PET-OMAD-S (machine-learned potential) gives YNiGe2 (Cmcm) ((010) in-plane biaxial strain of +3%) a volume per atom of 17.7 Å3/atom.

r2SCAN gives Nb4NiGe (P4/mcc) a perceptual lightness L* of 81, a CIELAB red-green coordinate a* of 0.00, a colour coordinate b* of 4 and a C*ab of 4.

rVV10 gives PbCl4 (lead tetrachloride) (C2/c) a lowest zone-center optical phonon frequency (negative if imaginary) of 30.49 cm⁻¹.

HSE06 predicts that S-site F in AgInS2 (silver indium sulfide) (R-3m) has a trap level Et − Ev (0/+) of 0.90 eV and a trap depth Ec − Et (0/+) of 0.01 eV.

PBEsol predicts that MoCo5 (Cmmm) has a mean density of states in a window of roughly ±0.2 eV centred on EF of 1.322 states/eV per atom, a spin polarisation in the vicinity of the Fermi level of -23.07 % and a maximum atom-resolved spin moment of 1.068 μ_B.

r2SCAN gives La2V2Ge3 (Immm) a total magnetic moment per atom of 0.00 μB/atom.

r2SCAN+rVV10 predicts that C6H20N2S6 (P2/c) has an occupation n_3p per S atom of 4.1 and an occupied S 3p band center relative to the valence band maximum of -3.06 eV.

r2SCAN gives a (110)-oriented Sc6Mg2N surface (Fm-3m) (terminated by 2 Sc, with Sc2Mg2N beneath) a specific surface energy of 1.50 J/m2.

LDA gives ordered GaAs0.8Sb0.2 (R3m) (keeping the In5As4Sb lattice) a theoretical electronic band gap of 0.00 eV.

r2SCAN predicts that TiNb2Au (P4/mmm) has a principal EFG component Vzz at the Ti site of -0.72 ×10²¹ V/m², an asymmetry parameter of the electric field gradient at Ti of 0.00, a magnitude of e²qQ/h at the Ti site of 4.27 MHz, a highest Ti NQR frequency of 0.916 MHz, a principal EFG component Vzz at the Nb site of -2.98 ×10²¹ V/m² and an asymmetry parameter of the electric field gradient at Nb of 0.38.

r2SCAN gives La4RuGe3 (Pmm2) a Fermi-level DOS projected onto La 5d orbitals (per eV per La atom) of 0.56, a Fermi-level DOS projected onto La 4f orbitals (per eV per La atom) of 0.065, a Fermi-level DOS projected onto Ru 4d orbitals (per eV per Ru atom) of 0.31, a Fermi-level DOS projected onto Ge 4s orbitals (per eV per Ge atom) of 0.022 and a Fermi-level DOS projected onto Ge 4p orbitals (per eV per Ge atom) of 0.24.

r2SCAN+rVV10 predicts that chalcopyrite copper indium sulfide (I-42d) has a formation energy per atom of -0.64 eV per atom. Experimentally, it has a formation enthalpy of -221.7 kJ/mol.

r2SCAN+rVV10 gives I41md NbAs(103) on R-3m KErS2(10-14) (remark: this method failed a lab check: work of separation) a separation work of 0.65 J/m2.

r2SCAN predicts that the (0001) surface of H2Si2O3 (P321) has a specific surface energy of 0.02 J/m2.

r2SCAN+rVV10 gives Ba2MnAlS5 (Cmc21) an electron effective mass along [010] of 0.71 m0 and an electron effective mass along [100] of 8.3 m0.

r2SCAN gives Li2Ga2TiGeO8 (R3) a total magnetic moment per atom of 0.00 μB/atom.